Q: What does PBEsol+DMFT give for Ag$_5$Pt$_4$Ni [Pmmm, No. 47]?
A: The electronic specific-heat coefficient γ is 20.41 mJ/(mol K²).

Task: estimate the PBEsol+DMFT result for NiSe$_2$ [P-3m1, No. 164].
Answer: electronic specific-heat coefficient γ 3.438 mJ/(mol K²)
Experiment gives NiSe2 (Pa-3) a Sommerfeld coefficient of 8.49 mJ/(mol K²) (by heat capacity).

Task: estimate the PBEsol+DMFT result for Ti4CoAg [P4/mmm].
Answer: electronic specific-heat coefficient γ 14.982 mJ/(mol K²)

Task: estimate the PBEsol+DMFT result for VZnCd$_2$In$_3$ [C2/m, No. 12].
Answer: electronic specific-heat coefficient γ 10.150 mJ/(mol K²)

Task: estimate the PBEsol+DMFT result for Ru$_3$Ge [P6$_3$/mmc, No. 194].
Answer: electronic specific-heat coefficient γ 19.820 mJ/(mol K²)

Q: What does PBEsol+DMFT give for WC-type RuB?
A: The electronic specific-heat coefficient γ is 1.378 mJ/(mol K²).

Task: estimate the PBEsol+DMFT result for ordered W$_{0.8}$Mo$_{0.2}$N [P-6m2, No. 187].
Answer: electronic specific-heat coefficient γ 2.488 mJ/(mol K²)

Q: What does PBEsol+DMFT give for Y$_2$Ru$_4$BCP$_2$ [C2/m, No. 12]?
A: The electronic specific-heat coefficient γ is 12.53 mJ/(mol K²).

Task: estimate the PBEsol+DMFT result for Hf$_4$VN$_4$ [I4/m, No. 87].
Answer: electronic specific-heat coefficient γ 13.572 mJ/(mol K²)

Task: estimate the PBEsol+DMFT result for Mg$_2$TiSn [P4/mmm, No. 123].
Answer: electronic specific-heat coefficient γ 9.408 mJ/(mol K²)

Task: estimate the PBEsol+DMFT result for V$_3$Se$_2$Te$_4$ [P-6m2, No. 187].
Answer: electronic specific-heat coefficient γ 57.249 mJ/(mol K²)

Task: estimate the PBEsol+DMFT result for HfNbSi [Ima2, No. 46].
Answer: electronic specific-heat coefficient γ 4.659 mJ/(mol K²)

Task: estimate the PBEsol+DMFT result for RuPtAl2 [Cmcm].
Answer: electronic specific-heat coefficient γ 2.808 mJ/(mol K²)

Task: estimate the PBEsol+DMFT result for Sc$_4$CoCu$_2$Ga [R-3m, No. 166].
Answer: electronic specific-heat coefficient γ 10.368 mJ/(mol K²)

Task: estimate the PBEsol+DMFT result for RhCo$_3$(0001) [P6$_3$/mmc, No. 194] (t$_{film}$ = 8.1 Å).
Answer: electronic specific-heat coefficient γ 67.08 mJ/(mol K²)

Task: estimate the PBEsol+DMFT result for ordered Hf$_{0.5}$Ti$_{0.5}$Zn [P4/mmm, No. 123].
Answer: electronic specific-heat coefficient γ 4.786 mJ/(mol K²)

Task: estimate the PBEsol+DMFT result for CaLa2RhS4O2 [P-1].
Answer: electronic specific-heat coefficient γ 7.56 mJ/(mol K²)

Task: estimate the PBEsol+DMFT result for In$_4$CuO$_7$ [C2/m, No. 12] (4 GPa).
Answer: electronic specific-heat coefficient γ 4.20 mJ/(mol K²)

Q: What does PBEsol+DMFT give for Sc3Rh2Pt [P4/mmm]?
A: The electronic specific-heat coefficient γ is 8.496 mJ/(mol K²).

Task: estimate the PBEsol+DMFT result for Sc$_3$NiZn$_2$ [P-3m1, No. 164].
Answer: electronic specific-heat coefficient γ 10.404 mJ/(mol K²)

Q: What does PBEsol+DMFT give for ZrCr$_6$Ge$_6$ [P6/mmm, No. 191] (uniaxial strain ∥ [0001]: -2.25%)?
A: The electronic specific-heat coefficient γ is 36.22 mJ/(mol K²).

Q: What does PBEsol+DMFT give for Zr$_4$RuAlC$_2$ [P-6m2, No. 187]?
A: The electronic specific-heat coefficient γ is 12.184 mJ/(mol K²).

Q: What does PBEsol+DMFT give for NiV2Si2 [P4/mbm]?
A: The electronic specific-heat coefficient γ is 11.580 mJ/(mol K²).

Q: What does PBEsol+DMFT give for Ta$_4$NiP(101) [P4/mcc, No. 124] (t$_{film}$ = 3.8 Å)?
A: The electronic specific-heat coefficient γ is 15.714 mJ/(mol K²).